C7H11N3O2S (P-1, Z = 2, 298 K, diffraction) by measurement -> cell volume V 463.8 Å³, or 9.66 Å³ per atom
Rh2S3 (Pbcn, 20 atoms per cell, diffraction) by measurement -> cell volume V 310.9 Å³, or 15.54 Å³ per atom
C9H6S2 (P-1, 34 atoms per cell, 90 K, diffraction) by measurement -> cell volume V 390.4 Å³, or 11.48 Å³ per atom
Li6Zn3B4O12 (P-1, Z = 2, 296 K, diffraction) by measurement -> cell volume V 501.8 Å³, or 10.04 Å³ per atom
SnI4 (cubic, Pa-3, 40 atoms per cell) by measurement -> cell volume V 1827 Å³, or 45.68 Å³ per atom
CeO (Fm-3m, 8 atoms per cell, powder) by measurement -> cell volume V 131.8 Å³, or 16.47 Å³ per atom
SrCo2As2 (ThCr2Si2-type body-centred tetragonal, I4/mmm, 10 atoms per cell, diffraction) by measurement -> cell volume V 183.4 Å³, or 18.34 Å³ per atom
ZnAl2O4 (gahnite, spinel, Fd-3m, Z = 8, 299 K, X-ray diffraction) by measurement -> cell volume V 528.5 Å³, or 9.44 Å³ per atom
EuC6 (P63/mmc, 14 atoms per cell, first-stage graphite intercalation compound, X-ray diffraction) by measurement -> cell volume V 157.1 Å³, or 11.22 Å³ per atom
MgB2 (P6/mmm, 3 atoms per cell, polycrystal, X-ray diffraction) by measurement -> cell volume V 29.03 Å³, or 9.68 Å³ per atom
TiP (TiP type, P63/mmc, Z = 4) by measurement -> cell volume V 122.7 Å³, or 15.33 Å³ per atom
Cu9Al4 (γ1, cubic, P-43m, Z = 4) by measurement -> cell volume V 660.8 Å³, or 12.71 Å³ per atom
KLiMoH2O5 (Pbca, 80 atoms per cell, 293 K, diffraction) by measurement -> cell volume V 1055 Å³, or 13.18 Å³ per atom
Ba(FeSb3)4 (Im-3, 34 atoms per cell, polycrystal, powder X-ray diffraction) by measurement -> cell volume V 778.9 Å³, or 22.91 Å³ per atom
CaZn5 (CaCu5 type, P6/mmm, Z = 1) by measurement -> cell volume V 107.1 Å³, or 17.85 Å³ per atom
LuSeClO3 (Pnma, Z = 4) by measurement -> cell volume V 421 Å³, or 17.54 Å³ per atom
NbZn2 (MgNi2 type (C36), P63/mmc, Z = 8) by measurement -> cell volume V 360.4 Å³, or 15.02 Å³ per atom
Rb2SnHgTe4 (I-42m, 16 atoms per cell, 100 K, diffraction) by measurement -> cell volume V 565 Å³, or 35.31 Å³ per atom
C7H5NdO7S (P-1, Z = 2, 293 K, diffraction) by measurement -> cell volume V 457.9 Å³, or 10.90 Å³ per atom
Na4FeO4 (P-1, Z = 2, diffraction) by measurement -> cell volume V 242.7 Å³, or 13.48 Å³ per atom
CdH14C10N4 (P3221, Z = 3, 200 K, diffraction) by measurement -> cell volume V 889.9 Å³, or 10.23 Å³ per atom
Ca2MgSi2O7 (akermanite, P-421m, 24 atoms per cell) by measurement -> cell volume V 307.5 Å³, or 12.81 Å³ per atom
TiAu (Pmma, 4 atoms per cell, powder, X-ray diffraction) by measurement -> cell volume V 65.37 Å³, or 16.34 Å³ per atom
Na2In2GeS6 (Cc, 44 atoms per cell, 293 K, diffraction) by measurement -> cell volume V 1103 Å³, or 25.07 Å³ per atom